Computed values

crystal  space group  system  experiment  functional  remark  calculated band gap [eV]
BaSrCuZn  R3m  on the lattice of BaSrPtZn  -  DFT-r2SCAN  -  0.0
tin phosphide (Sn3P4)  #12  -  -  DFT-HSE06  -  0.0
BiMg2VO6  Pnma  -  -  HSEsol  -  4.6
thallium copper titanium telluride (TlCuTiTe3)  #11  (010) slab, 7.8 Å film  -  r²SCAN+SOC  -  0.8
titanium bismuth telluride (TiBiTe2)  #187  -  -  DFT (LDA)  -  0.0
NiIn2PuO8  C2/m  -  -  DFT-HSE06  -  1.8
L12 MnNi3  -  -1.6% biaxial strain in the (001) plane  unstrained MnNi3 (ordered fcc, Pm-3m): band gap = 0 eV (metallic, no gap)  DFT (LDA)  -  0.0
Ba-Hg-Ga compound Ba4Hg3Ga  #25  -  -  HSE03  -  0.0
In5AlP4Sb2  P3m1  +1.5% uniaxial strain along [1-100], other dimensions held  -  PBE0  doubtful  0.4
C8H16Cu4I4S4  #85  -  -  r²SCAN+rVV10  -  1.7
LiY(CN2)2  Pbcn  -  -  DFT-r2SCAN  -  4.0
K2FeNpO6  Fm-3m  -  -  r²SCAN+U  -  1.1
SnIn4Te7  P-3m1  -  -  DFT-HSE06  -  0.0
gold arsenide (Au5As)  #38  -  -  DFT-HSE06  -  0.0
KCuS  Pnma  -  -  r²SCAN+rVV10  -  1.9
potassium dysprosium selenide (KDySe2)  #166  start: r²SCAN  -  GW (G₀W₀@r²SCAN)  4f levels left out  3.6
BaLaCuTe2Se  Cmcm  -  -  DFT-HSE06  -  1.4
Cs2BeSiTe4  C2  -  -  G0W0 with spin-orbit coupling  -  3.0
Cu2PbSe2Te  Imm2  on the lattice of Cu2GeSe2Te  -  DFT-HSE06  -  0.0
InAl2P2Sb  #8  -  -  SOGGA11-X  -  3.4
titanium vanadium phosphide (TiVP)  #189  -  -  HISS  -  0.0
Cu4ZnHgGe2S2Se6  #8  -  -  DFT-PBEsol  -  0.0
MoRh2Ni  Amm2  -  -  DFT-r2SCAN  -  0.0
Na-Ir compound NaIr2  #227  -  -  MS-PBEl  -  0.0
lanthanum tantalum nitride (LaTaN2)  #62  -  -  DFT-HSE06  -  0.0
KClF6  #166  -0.8% biaxial strain in the (11-20) plane  -  DSH  -  7.0
MoSSe  #8  +1.5% biaxial strain in the (100) plane  MoSSe (P3m1): optical gap = 1.68 eV (film, 1 layer, photoluminescence)  GW (G₀W₀@r²SCAN)  -  1.2
Ca-Cu-Zn compound Ca2CuZn6  #164  -  -  DFT-r2SCAN  -  0.0
sodium indium sulfide (NaInS2)  #166  -  band gap = 2.3 eV  evGW0  -  3.4
SrCaS2O8  #148  -0.8% uniaxial strain along [0001]  -  HSE12  -  8.6
Cd3Zn5S6Te2  #156  -  -  TPSSh  -  1.0
Tl2PaWO6  Fm-3m  -  -  DFT-r2SCAN  -  0.0